First-principles data

Ru2MgO8 (space group P1, #1) by HSE06 => magnitude of the largest Ru magnetic moment within atomic spheres 0.79 μB, magnitude of the largest O magnetic moment within atomic spheres 0.24 μB
MnAg2Cs2Br6 (space group R-3m, #166) by HSE06 => magnitude of the largest Mn magnetic moment within atomic spheres 4.54 μB
Tl2FeSnF6 (space group Pmmn) by HSE06 => magnitude of the largest Fe magnetic moment within atomic spheres 3.45 μB
PtRb4P2 (space group R-3m, #166) by HSE06 => magnitude of the largest Pt magnetic moment within atomic spheres 0.52 μB, magnitude of the largest P magnetic moment within atomic spheres 0.23 μB
Sc2VO5 (space group C2) by HSE06 => magnitude of the largest V magnetic moment within atomic spheres 1.49 μB
LaNiRhAsP (space group P4/nmm) by HSE06 => magnitude of the largest Rh magnetic moment within atomic spheres 0.36 μB
Sr2MnMoO6 (space group P21/c) by HSE06 => magnitude of the largest Mn magnetic moment within atomic spheres 4.18 μB; vs expt.: ordered moment = 4.17 μB (for Mn, 1.8 K, neutron powder diffraction)
RbCrP2O8 (space group P-3, #147) by HSE06 => magnitude of the largest Cr magnetic moment within atomic spheres 1.59 μB, magnitude of the largest O magnetic moment within atomic spheres 0.10 μB
CuLuRbS3 (space group Cmcm, #63) by HSE06 => magnitude of the largest Cu magnetic moment within atomic spheres 0.47 μB, magnitude of the largest S magnetic moment within atomic spheres 0.13 μB
CrH2P3O10·2H2O (space group P2/c, #13) by HSE06 => magnitude of the largest Cr magnetic moment within atomic spheres 2.44 μB
Ce3CI5 (space group P-1, #2) by HSE06 => magnitude of the largest Ce magnetic moment within atomic spheres 1.01 μB
Ni3AgO2F6 (space group P-3m1, #164) by HSE06 => magnitude of the largest Ni magnetic moment within atomic spheres 1.10 μB, magnitude of the largest O magnetic moment within atomic spheres 0.27 μB, magnitude of the largest Ag magnetic moment within atomic spheres 0.13 μB